First-principles data

formula; space group; system; experiment; theory; result
Ni3IrB2; C2/m; -; -; r2SCAN meta-GGA; "E above hull 48 meV per atom; cohesive energy of the solid 5.80 eV per atom; electronic density of states at the Fermi level N(EF) 0.40 per eV per atom; band-structure Sommerfeld coefficient γ_band 5.64 mJ/(mol K²); volumetric mass density 10.7 g/cm3; formation energy per atom including spin-orbit coupling -0.212 eV per atom"
V3Br7Cl; P3m1; -; -; r2SCAN+U+rVV10; "E above hull 16 meV per atom; electronic density of states at the Fermi level N(EF) 0.58 per eV per atom; band-structure Sommerfeld coefficient γ_band 15.2 mJ/(mol K²); volumetric mass density 4.35 g/cm3"
Sr4La2Sb3O2; No. 139; -; -; r2SCAN+rVV10; "E above hull 61 meV per atom; cohesive energy of the solid 4.73 eV per atom; electronic density of states at the Fermi level N(EF) 0.37 per eV per atom; band-structure Sommerfeld coefficient γ_band 9.7 mJ/(mol K²); volumetric mass density 5.33 g/cm3; formation energy per atom including spin-orbit coupling -1.976 eV per atom"
In4GeSb2Te; No. 121; -; -; r2SCAN+rVV10, harmonic, at constant volume; Cv (r2SCAN, harmonic, T = 298 K) 192.8 J/(mol K)
VMnAl2(110); No. 216; 12.4 Å thick; -; PBEsol+DMFT; Sommerfeld coefficient γ 17.204 mJ/(mol K²)
TiVRu2Si4; No. 123; at the lattice parameters of TiVNi2Si4; -; PBEsol+DMFT; Sommerfeld coefficient γ 22.352 mJ/(mol K²)
MoAs2; Cmc21; -2% biaxial strain in the (001) plane; -; PBEsol+DMFT; Sommerfeld coefficient γ 1.512 mJ/(mol K²)
MgFeGeO4; No. 74; -; -; r2SCAN+U; "Cv(50 K) 9.8 J/(mol K); Cv(100 K) 42.0 J/(mol K); Cv(200 K) 98.7 J/(mol K); Cv(298 K) 129.5 J/(mol K); Cv(600 K) 160.3 J/(mol K); Cv(1000 K) 169.4 J/(mol K)"
W2RhIr9; No. 123; -; -; r2SCAN meta-GGA; "E above hull 24 meV per atom; cohesive energy of the solid 7.35 eV per atom; electronic density of states at the Fermi level N(EF) 0.72 per eV per atom; band-structure Sommerfeld coefficient γ_band 20.4 mJ/(mol K²); volumetric mass density 21.19 g/cm3; formation energy per atom including spin-orbit coupling -0.226 eV per atom"
Ni4Sn3Sb; No. 8; -; -; PBEsol+DMFT; Sommerfeld coefficient γ 10.768 mJ/(mol K²)
Ca2Mn2C2N; C2/m; -; -; r2SCAN meta-GGA; "E above hull 63 meV per atom; cohesive energy of the solid 4.79 eV per atom; electronic density of states at the Fermi level N(EF) 0.22 per eV per atom; band-structure Sommerfeld coefficient γ_band 3.71 mJ/(mol K²); volumetric mass density 4.17 g/cm3"
Hf2NbSe2Te4; No. 156; -; -; PBEsol+DMFT; Sommerfeld coefficient γ 10.575 mJ/(mol K²)
ThZrBi; No. 139; -; -; r2SCAN+rVV10, harmonic; "first phonon band gap edge ratio from r2SCAN (upper/lower, 1 when there is no gap) 1; E_ZPE (r2SCAN) 20.6 meV per atom; r2SCAN vibrational entropy at 298 K 129.3 J/(mol K)"
Ti2ZrS5Se; No. 156; -; -; PBEsol+DMFT; Sommerfeld coefficient γ 0.774 mJ/(mol K²)
TiZr8; No. 191; -; -; PBEsol+DMFT; Sommerfeld coefficient γ 19.827 mJ/(mol K²)
CoIn8; No. 189; under biaxial strain of -1.5% in the (0001) plane; -; PBEsol+DMFT; Sommerfeld coefficient γ 11.871 mJ/(mol K²)
Rb4H3Cl; No. 221; -; -; r2SCAN meta-GGA; "average linear CTE at 300 K 34.04 ppm/°C; Grüneisen parameter at 300 K 1.221; CP(T = 300 K) 178.80 J/(mol K); entropy at 298.15 K 297.20 J/(mol K)"
Sr2NiPtAl4; No. 38; -; -; r2SCAN meta-GGA; "E above hull 16 meV per atom; cohesive energy of the solid 4.20 eV per atom; electronic density of states at the Fermi level N(EF) 0.47 per eV per atom; band-structure Sommerfeld coefficient γ_band 8.80 mJ/(mol K²); volumetric mass density 5.15 g/cm3; formation energy per atom including spin-orbit coupling -0.660 eV per atom"
CsC2N5; C2/c; -; -; r2SCAN meta-GGA; "lattice vibrational entropy at 50 K 36.8 J/(mol K); lattice vibrational entropy at 100 K 82.4 J/(mol K); lattice vibrational entropy at 200 K 141.6 J/(mol K); lattice vibrational entropy at 298 K 184.0 J/(mol K); lattice vibrational entropy at 600 K 279.2 J/(mol K); lattice vibrational entropy at 1000 K 365.6 J/(mol K)"
MoCo5; No. 65; -; -; PBEsol+DMFT; Sommerfeld coefficient γ 49.212 mJ/(mol K²)
FeIr4Zn2Ge; No. 123; -; -; r2SCAN meta-GGA; "E above hull 7 meV per atom; cohesive energy of the solid 5.26 eV per atom; electronic density of states at the Fermi level N(EF) 0.17 per eV per atom; band-structure Sommerfeld coefficient γ_band 3.20 mJ/(mol K²); volumetric mass density 15.72 g/cm3; formation energy per atom including spin-orbit coupling -0.234 eV per atom"
CaLa2TiO6; No. 14; -; -; first-order quasi-harmonic phonons in HSE06 (with r2SCAN's k-mesh correction); "average linear thermal expansion coefficient at 300 K (HSE06) 9.1 ppm/°C; HSE06 mean CLTE, 300 K to 1000 K 10.3 ppm/°C; average Grüneisen parameter at 300 K (HSE06) 1.59; isochoric temperature derivative of pressure at 300 K from the HSE06 hybrid functional 3.95 MPa/K; Reuss bulk modulus BR at 300 K (HSE06) 142.0 GPa; Cp(300 K) from HSE06 206 J/(mol K)"
WV2; I41/amd; -; -; PBEsol+DMFT; Sommerfeld coefficient γ 4.224 mJ/(mol K²)
CrFe2Ni; No. 35; -; -; r2SCAN meta-GGA; "E above hull 189 meV per atom; cohesive energy of the solid 4.24 eV per atom; electronic density of states at the Fermi level N(EF) 0.74 per eV per atom; band-structure Sommerfeld coefficient γ_band 6.96 mJ/(mol K²); volumetric mass density 8.18 g/cm3"
lithium metatitanate (Li2TiO3); No. 12; element: Li; "Li2TiO3 (A): standard entropy = 91.76 J/(mol K) (298 K); Li2TiO3 (C2/c): heat capacity = 26.54 cal/(mol K) (298 K)"; harmonic phonons in HSE06 (as a correction to r2SCAN's); "high-to-low edge ratio of the lowest-lying vibrational band gap with the HSE06 hybrid functional (1 for a gapless spectrum) 1; harmonic ZPVE at the HSE06 level 71.9 meV per atom; phonon entropy at 298 K calculated with the HSE06 hybrid functional 94.8 J/(mol K); HSE06 harmonic constant-volume heat capacity CV at 298 K 111.0 J/(mol K); centroid of the Li partial vibrational density of states (VDOS) in HSE06 337 1/cm; HSE06-calculated mean force constant of the lithium sublattice 52.8 N/m"
WMo3S4Se2Te2; P3m1; P3m1 order with 8% unlike pairs; -; PBEsol+DMFT; Sommerfeld coefficient γ 1.12 mJ/(mol K²)
VMnFeGa; No. 216; -; -; PBEsol+DMFT; Sommerfeld coefficient γ 17.704 mJ/(mol K²)
Nb3Sb; No. 223; P = 4 GPa; Nb0.75Sb0.25 (alloy, Pm-3n) at ambient pressure: heat capacity = 24.45 J/(mol K) (300 K, heat-pulse calorimetry); r2SCAN meta-GGA; "softest optical mode frequency at q = 0 (negative if unstable) 116.9 1/cm; average linear CTE at 300 K 6.161 ppm/°C; Grüneisen parameter at 300 K 1.674; CP(T = 300 K) 95.88 J/(mol K); entropy at 298.15 K 123.44 J/(mol K)"
NbSn; No. 139; -; -; PBEsol+DMFT; Sommerfeld coefficient γ 4.346 mJ/(mol K²)
Sr3YTe4; No. 65; -; -; r2SCAN+rVV10; "E above hull 39 meV per atom; cohesive energy of the solid 4.41 eV per atom; electronic density of states at the Fermi level N(EF) 0.30 per eV per atom; band-structure Sommerfeld coefficient γ_band 5.60 mJ/(mol K²); volumetric mass density 5.21 g/cm3; formation energy per atom including spin-orbit coupling -1.877 eV per atom"
Al2TeO6; No. 136; -; -; a learned potential, harmonic, on a structure that the potential relaxed and DFT didn't; "MLIP ratio of the top to the bottom of the first phonon gap (1 if gapless) 1.01; zero-point vibrational energy (ZPVE) from a machine-learning interatomic potential 91.3 meV per atom; MLIP vibrational entropy S_vib at 298 K 105.3 J/(mol K)"
Pt3In2Sn; No. 63; -; -; r2SCAN meta-GGA; "E above hull 0.0 meV per atom; cohesive energy of the solid 4.82 eV per atom; electronic density of states at the Fermi level N(EF) 0.34 per eV per atom; band-structure Sommerfeld coefficient γ_band 4.86 mJ/(mol K²); volumetric mass density 12.74 g/cm3; formation energy per atom including spin-orbit coupling -0.598 eV per atom"